| compound | space group | system | experiment | theory | remark | result |
|---|---|---|---|---|---|---|
| fluorite-type LaH2 | Fm-3m | -1.5% biaxial strain in the (001) plane, other dimensions held | - | GGA-PBEsol | - | ρ_0λ within the basal plane 16.18 10⁻¹⁶ Ω m²; product of resistivity and electron mean free path along the c direction 16.75 10⁻¹⁶ Ω m²; energy relative to the unstrained structure 3.075 meV per atom; mean in-plane normal stress in the tension-positive convention -2.310 GPa |
| ordered InP0.75Sb0.25 | P-43m | - | - | GFN1-xTB (tight binding) | - | V/N 28 Å^3/atom |
| cubic Na2S | - | (001) in-plane biaxial strain of -2% | - | GW (G₀W₀@PBEsol) | - | theoretical energy band gap 4.3 eV |
| LiBaInAs2 | I-4m2 | - | - | DD-RSH-CAM with spin-orbit coupling | - | theoretical DD-RSH-CAM E_g(min. direct) − E_g(fundamental) 0.03 eV |
| MgGeN2 | P3m1 | (0001) in-plane biaxial strain of -1.5% | - | PBE+D3 | doubtful: the gap is so narrow that the bands may be inverted | directionally averaged hole effective mass (harmonic mean) 0.389 m_0 |
| LaP5 | P2_1/m | - | - | r²SCAN | - | ρ_calc 3.67 g cm⁻³; formation energy with respect to competing phases -14 meV per atom; cohesive energy (E_coh) 4.17 eV/atom |
| NaBrO2 | P2_1/c | - | - | HSE | - | theoretical direct band gap 3.67 eV |
| BiHfCl6 | P-1 | - | - | r2SCAN+rVV10 | - | ΔH_f -1.7 eV/atom |
| Y2CoRhB4 | Pmc2_1 | - | - | r²SCAN | - | V/N 12 Å^3/atom |
| InGaAl2Se6 | R3 | uniaxial strain ε = +2% along [11-20] | - | WC | - | energy relative to the unstrained structure 2.362 meV per atom; uniaxial stress σ (positive in tension) 1.726 GPa |
| rock-salt SrS | Fm-3m | at 2 GPa | SrS (Fm-3m) at ambient pressure: bulk modulus 58 GPa (powder) | GGA-PBEsol | - | incompressibility 62 GPa |
| Ta3TiC4 | Pm-3m | - | - | PET-OMAD-S (machine-learned potential) | - | V/N 11 Å^3/atom |
| Ba3TbHg3Tl | P4mm | - | - | a learned potential, quasi-harmonic to first order, on a structure that the potential relaxed and DFT didn't | - | MLIP-predicted CLTE at T = 300 K, averaged over the three axes 15.0 ppm/°C; mean α_L (ML potential, 300–1000 K) 15.1 ppm/°C; Grüneisen parameter γ at 300 K (MLIP) 1.30; α_V K_T (300 K, ML potential) 1.66 MPa/K; MLIP-predicted coefficient of thermal expansion α_a at 300 K 14.2 ppm/°C; α_b (300 K, MLIP) 14.2 ppm/°C |
| Li2O | Fm-3m | - | - | RPBE | - | electron effective mass 0.52 m_0 |
| CsCu2AuSe2 | C2/m | - | - | GGA-PBE | - | magnetic moment 0.0 μ_B/atom |
| ScTa3Rh4 | P4/mmm | - | - | GGA-PBE | - | ρ_calc 12.86 g cm⁻³; cohesive energy (E_coh) 6.94 eV/atom; total DOS at the Fermi energy 0.74 per eV per atom |